According to r2SCAN meta-GGA, Pt7Ge2Sb (I4/mmm, tetragonal) has a volume of 16.6 Å³/atom.
When GeF4 (I-43m) is measured, the volume is 16.50 Å³/atom (diffraction). At the rev-vdW-DF2 level, germanium(IV) fluoride (I-43m, cubic) (remark: doubtful: two programs disagree under rev-vdW-DF2) shows a volume of 15.8 Å³/atom.
At the optB86b-vdW level, Ta2CrCu (P4/mmm, tetragonal) shows a volume of 14.8 Å³/atom.
At the r2SCAN meta-GGA level, MnCu5Au6 (P2/m, monoclinic) shows a volume of 14.8 Å³/atom.
In the lab, unstrained SnS (Pnma) shows a volume of 24.19 Å³/atom (diffraction). At the HISS level, herzenbergite (tin(II) sulfide) ((001) biaxial strain, ε = +1.5%) shows a volume of 25.5 Å³/atom.
At the r2SCAN+rVV10 level, W2V2STe7 (P3m1) (+2% biaxial strain in the (0001) plane) shows a volume of 25.6 Å³/atom.
According to PET-OMat-S (machine-learned potential), Pt6Cu3AlIn2 (C2/m, monoclinic) has a volume of 15.3 Å³/atom.
At the r2SCAN+rVV10 level, PuHCl4 (P-1, triclinic) shows a volume of 23.9 Å³/atom.